{"formula": "CdHgC4N4S4", "sg": "I-4", "xc": "HSE06 hybrid DFT", "calculated VBM–CBM gap [eV]": 3.60, "measured": "band gap = 3.27 eV"}
{"formula": "ScAg₂O₄", "sg": "I4₁/a", "case": "uniaxially strained by +1.5% along [001]", "xc": "r2SCAN meta-GGA", "calculated VBM–CBM gap [eV]": 0.00}
{"formula": "ZrSnO₄", "sg": "Cmmm", "xc": "DFT (PBEsol)", "calculated VBM–CBM gap [eV]": 2.20}
{"formula": "Sc₂BiAs", "sg": "P6₃/mmc", "xc": "HSE06 hybrid DFT", "calculated VBM–CBM gap [eV]": 0.00}
{"formula": "Lu₃Pd₆Ag₂Au", "sg": "C2/m", "xc": "HSE12s", "calculated VBM–CBM gap [eV]": 0.00}
{"formula": "Li₃Cu₄SnO₈", "sg": "C2/m", "xc": "r2SCAN meta-GGA", "calculated VBM–CBM gap [eV]": 0.00}
{"formula": "BaRuAs", "sg": "P4/nmm", "case": "at the lattice parameters of BaRuP", "xc": "HSE06 hybrid DFT", "calculated VBM–CBM gap [eV]": 0.00}
{"formula": "InAl3P2As2", "sg": "Pmm2", "xc": "GW (G₀W₀@r2SCAN)", "calculated VBM–CBM gap [eV]": 2.04}
{"formula": "C₆H₁₈N₈O₆S₂", "sg": "P-1", "case": "under biaxial strain of -1.2% in the (001) plane", "xc": "HSE06+D3", "calculated VBM–CBM gap [eV]": 4.31}
{"formula": "β-NiB₄O₇", "xc": "HSE06 hybrid DFT", "calculated VBM–CBM gap [eV]": 4.95}
{"formula": "Ta₄InC₂S", "sg": "P-6m2", "xc": "r2SCAN meta-GGA", "calculated VBM–CBM gap [eV]": 0.00}
{"formula": "K₂TbTmTe₄", "sg": "P2/m", "xc": "HSE06 hybrid DFT", "remark": "4f levels left out", "calculated VBM–CBM gap [eV]": 1.91}
{"formula": "Cs2GeCl6", "sg": "Fm-3m", "xc": "GW (G₀W₀@r2SCAN)", "calculated VBM–CBM gap [eV]": 5.02}
{"formula": "In₂(TeO₃)₃", "sg": "Pnma", "xc": "HSE06 hybrid DFT", "calculated VBM–CBM gap [eV]": 4.34}
{"formula": "MoSbBi", "sg": "I4/mmm", "case": "under biaxial strain of +1.5% in the (001) plane", "xc": "r2SCAN+rVV10", "calculated VBM–CBM gap [eV]": 0.00}
{"formula": "CaMg₂Pt", "sg": "Pnma", "xc": "r2SCAN meta-GGA", "calculated VBM–CBM gap [eV]": 0.00}
{"formula": "AgCuMgSnTe₄", "sg": "I-4", "case": "uniaxially strained by +2% along [001]", "xc": "HSE06 hybrid DFT", "calculated VBM–CBM gap [eV]": 0.86}
{"formula": "WAl2", "sg": "Cmcm", "xc": "r2SCAN meta-GGA", "calculated VBM–CBM gap [eV]": 0.00}
{"formula": "Rb₂CuBrF₆", "sg": "I4/mmm", "xc": "r2SCAN meta-GGA", "calculated VBM–CBM gap [eV]": 1.05}
{"formula": "Li₄RhPdTl₂", "sg": "P-4m2", "xc": "r2SCAN meta-GGA", "calculated VBM–CBM gap [eV]": 0.00}
{"formula": "ZnSn0.875Ge0.125As2", "sg": "I-42d", "case": "random alloy", "xc": "HSE06 hybrid DFT", "calculated VBM–CBM gap [eV]": 0.78}
{"formula": "zinc-blende MgTe", "case": "under 4.5 GPa pressure", "xc": "HSE06 hybrid DFT", "calculated VBM–CBM gap [eV]": 3.41, "measured": "MgTe (F-43m) at ambient pressure: band gap = 3.6 eV"}
{"formula": "Sr2Pd4CuP3", "sg": "P-4m2", "xc": "r2SCAN meta-GGA", "calculated VBM–CBM gap [eV]": 0.00}
{"formula": "ScPd2In7", "sg": "I4/mmm", "case": "(100) surface, 6.8 Å film", "xc": "HSE06 hybrid DFT", "calculated VBM–CBM gap [eV]": 0.00}
{"formula": "KThBr₅", "sg": "Cmcm", "xc": "HSE06 hybrid DFT", "calculated VBM–CBM gap [eV]": 4.49}
{"formula": "Sn₂CSi", "sg": "C2", "xc": "MS0", "calculated VBM–CBM gap [eV]": 0.00}
{"formula": "Sc₂₀Si₁₂C", "sg": "P2/m", "xc": "r2SCAN meta-GGA", "calculated VBM–CBM gap [eV]": 0.00}
{"formula": "LuFeGa₅", "sg": "P4/mmm", "xc": "HSE03", "calculated VBM–CBM gap [eV]": 0.00}
{"formula": "MgCd₂Se₂Te", "sg": "Imm2", "xc": "r2SCAN0", "calculated VBM–CBM gap [eV]": 2.88}
{"formula": "Pd₂Cu₇Sn₃", "sg": "Imm2", "xc": "HISS", "calculated VBM–CBM gap [eV]": 0.00}
{"formula": "MgSiO₃ post-perovskite", "sg": "Cmcm", "case": "under uniaxial strain of +2.4% in the [100] direction, other dimensions fixed", "xc": "DFT (PBEsol)", "calculated VBM–CBM gap [eV]": 4.52, "measured": "unstrained MgSiO3 (enstatite, Pbca): band gap = 8.8 eV (300 K, normal-incidence specular reflectance)"}
{"formula": "orthorhombic Cr₇C₃", "xc": "r2SCAN meta-GGA", "calculated VBM–CBM gap [eV]": 0.00, "measured": "Cr7C3 (hexagonal, P63mc): band gap = 0 eV (metallic, no gap)"}